{"compound": "Sc2ZnGeN4", "space_group": "I-4", "method": "r²SCAN", "cell parameter a [Å]": 4.688, "c-axis length [Å]": 9.351, "density [g/cc]": 4.588, "mean NN distance [Å]": 1.956, "minimum distance from N to its nearest neighbors [Å]": 1.880, "longest N–neighbour distance in the first coordination sphere [Å]": 2.100}
{"compound": "TlHgCl3", "space_group": "Pnma", "method": "PBEsol", "cell parameter a [Å]": 9.125, "unit cell dimension b [Å]": 4.294, "c-axis length [Å]": 13.888, "experiment": "a = 9.16, b = 4.355, c = 14.04 Å (powder X-ray diffraction, on the paper's own axes)"}
{"compound": "black phosphorus", "space_group": "Cmce", "method": "r2SCAN+D3(BJ)", "cell parameter a [Å]": 3.296, "unit cell dimension b [Å]": 10.62, "c-axis length [Å]": 4.443, "density [g/cc]": 2.648, "mean NN distance [Å]": 2.208, "minimum distance from P to its nearest neighbors [Å]": 2.208, "experiment": "a = 3.314, b = 10.48, c = 4.375 Å (A17 orthorhombic, 300 K, high-pressure powder XRD, on the paper's own axes), density = 2.7 g/cm³ (black, 293 K)"}
{"compound": "TaIr3Al2", "space_group": "P4/mmm", "system": "Ga replacing Al (GaAl), 1 of 8 replaced", "method": "r²SCAN", "cell parameter a [Å]": 2.917, "c-axis length [Å]": 10.03, "average of the 8 shortest interatomic distances from the doping site [Å]": 2.587, "change in average atomic volume [%]": 0.224}
{"compound": "kyawthuite (bismuth antimonate)", "method": "r2SCAN+rVV10", "cell parameter a [Å]": 12.012, "unit cell dimension b [Å]": 4.904, "c-axis length [Å]": 5.456, "lattice angle β [degrees]": 105.82, "experiment": "b = 4.878 Å (single crystal, single-crystal XRD, on the paper's own axes)"}
{"compound": "Cs2FeF6", "space_group": "P-3m1", "system": "spins ferromagnetic", "method": "PBEsol", "cell parameter a [Å]": 6.080, "c-axis length [Å]": 5.019, "density [g/cc]": 4.502, "mean NN distance [Å]": 2.130}
{"compound": "Mg2CdY3Cu3", "space_group": "Amm2", "system": "-2.25% biaxial strain in the (001) plane", "method": "r²SCAN", "cell parameter a [Å]": 3.857, "unit cell dimension b [Å]": 12.61, "c-axis length [Å]": 7.618, "density [g/cc]": 5.544, "mean NN distance [Å]": 2.780, "minimum distance from Y to its nearest neighbors [Å]": 2.933}
{"compound": "NdBi2O4Cl", "space_group": "P4/mmm", "method": "PBEsol", "cell parameter a [Å]": 3.899, "c-axis length [Å]": 8.838, "density [g/cc]": 8.176, "mean NN distance [Å]": 2.400, "experiment": "a = 3.908, c = 8.988 Å (diffraction)"}